HSE06 predicts that pyrochlore-type indium disilicate ((001) plane strained biaxially by +2%) has a calculated electronic band gap of 3.46 eV.
r²SCAN+rVV10 gives Mg3Ga2P4 (space group C2/c, monoclinic) a magnetization M of 0.00 μB/atom.
PBEsol+DMFT predicts that ordered Ti0.25Zr0.75 (space group Pm-3m, cubic) has a max. long-lived d moment (PM state) of 0.280 μB, a max. instantaneous d moment of 1.656 μB and a m*/m_band of 1.093.
the study of adsorption in HSE06 (starting from r²SCAN's structures) gives the (0001) surface of V16Cd8C11 (space group R-3m, rhombohedral) a HSE06 adsorption energy of O of 1.87 eV.
SOGGA predicts that Rh4AgCu (space group Amm2) (on the lattice of Co4AgCu) has an electronic density of states near the Fermi level (within about 0.2 eV) of 1.435 states/eV per atom.
HSE06 gives PbPaBr6 (space group R-3) a calculated electronic band gap of 3.07 eV.
r²SCAN+rVV10 gives Ba2GaGeTe5 (space group Cmc21) an average Bader charge of Ba of 1.38 e, an average Bader charge of Ga of 0.67 e, an average Bader charge of Ge of 0.48 e and an average Bader charge of Te of -0.78 e.
PBEsol+U+SOC gives half-Heusler TbPtBi an electronic density of states near the Fermi level (within about 0.2 eV) of 0.042 states/eV per atom, a largest single-site spin moment (m_max) of 5.878 μB and a maximum absolute site-resolved orbital moment m_orb of 1.440 μB.
N12 gives Hf3Zn2CdGa6 (space group C2/m, monoclinic) a volume of 16.5 Å³ per atom.
Measurements on ScN (Fm-3m) find a volume of 11.39 Å³/atom (diffraction). r2SCAN gives cubic scandium mononitride a volume of 11.4 Å³ per atom.
r²SCAN+rVV10 with HSE06 band edges gives Sn on As's site in Ge2SiAs3 (space group C2/m) (site 4i at 0.34 0 0.95, in the growth that favours it most) a ΔH_f (E_F = E_VBM + E_g/2) of 0.70 eV.
optPBE-vdW predicts that metacinnabar (mercuric sulfide) ((001) plane strained biaxially by +2%) has a total energy per atom referenced to zero strain of 2.011 meV per atom and a mean biaxial stress (tension positive) of 0.610 GPa.
r²SCAN+D3 predicts that amorphous As27Ge12Sb5Se56 (remark: a learned potential made the glass) has a formation energy per atom of -0.091 eV/atom.
r²SCAN+rVV10 gives Pb2Br3Cl (space group C2/m) a V_zz at the Cl nucleus of -1.02 ×10²¹ V/m², a (V_xx − V_yy)/V_zz at the Cl site of 0.16, an absolute value of the nuclear quadrupole coupling constant of chlorine of 2.02 MHz and a maximum chlorine nuclear quadrupole resonance (NQR) frequency of 1.01 MHz.
r2SCAN predicts that FeNi2B (space group Pnma, orthorhombic) has a density ρ of 8.02 g/cc, an energy relative to competing phases of 37 meV per atom, an atomisation energy per atom of 5.24 eV/atom and a Fermi-level density of states of 0.53 per eV per atom.
HSE06 + SOC gives free holes in ordered AgIn0.5Ga0.5Te2 (space group I-42m, tetragonal) a 300 K Seebeck coefficient when doped to 1e+18 carriers per cubic centimeter of 342 μV K⁻¹, a 300 K Seebeck coefficient when doped to 1e+19 carriers per cubic centimeter of 187 μV K⁻¹, a 300 K Seebeck coefficient when doped to 1e+20 carriers per cubic centimeter of 93 μV K⁻¹ and a 300 K Seebeck coefficient when doped to 1e+21 carriers per cubic centimeter of 32 μV K⁻¹.
r2SCAN predicts that the (011) surface of CuBe3BS5 (space group C2221, orthorhombic) has a surface ionization potential of 5.61 eV.
r2SCAN gives TaAsO4 (space group Pnna) a 5d orbital population per Ta atom (occupied states) of 2.3, an occupied Ta 5d band center relative to the valence band maximum of -3.89 eV, a 4s orbital population per As atom (occupied states) of 1.5, an occupied As 4s band center relative to the valence band maximum of -7.33 eV, a 4p orbital population per As atom (occupied states) of 1.6 and an occupied As 4p band center relative to the valence band maximum of -4.25 eV.
r2SCAN predicts that a neutral B vacancy in Cu5SnO4(BO3)2 (space group P21/c) (site 4e at 0.32 0.25 0.13, B-rich) has an unrelaxed E_form of 10.07 eV.
r2SCAN predicts that ScMn2Si2 (space group Pbcm, orthorhombic) has a mean Sc Bader volume of 10.5 Å³, a mean Mn Bader volume of 13.0 Å³ and a mean Si Bader volume of 17.6 Å³.
r2SCAN gives Sr2RhIr2 (space group Immm, orthorhombic) a density of states at the Fermi energy of 0.46 per eV per atom.
r2SCAN gives Pd9Al2Sb (space group P4/mmm, tetragonal) an average Bader charge of Pd of -0.46 e, an average Bader charge of Al of 1.72 e and an average Bader charge of Sb of 0.68 e.
r²SCAN+rVV10 gives K7Sc15S18 (space group P-3, trigonal) a density ρ of 2.56 g/cc, an energy relative to competing phases of 38 meV per atom, an atomisation energy per atom of 5.00 eV/atom and a Fermi-level density of states of 0.46 per eV per atom.
r²SCAN shifted to the HSE06 gap predicts that LiYSeS (space group R3m, rhombohedral) has a direct absorption onset at α = 1 μm⁻¹ of 3.78 eV, a calculated absorption onset energy minus bandgap of 1.12 eV, a direct absorption onset at α = 10 μm⁻¹ of 3.80 eV, a 589 nm absorption coefficient due to k-conserving transitions of 0.00 per μm and an ideal PCE at 0.5 μm absorber thickness (direct transitions only) of 0.2 %.